Values from experiment

compound & method & unit cell volume \\
\hline
RbInW2O8 (P-3m1, Z = 1, diffraction) & experiment & 224.4 Å³, or 18.70 Å³ per atom \\
CdCu2SiS4 (Pmn21, Z = 2, diffraction) & experiment & 307.8 Å³, or 19.24 Å³ per atom \\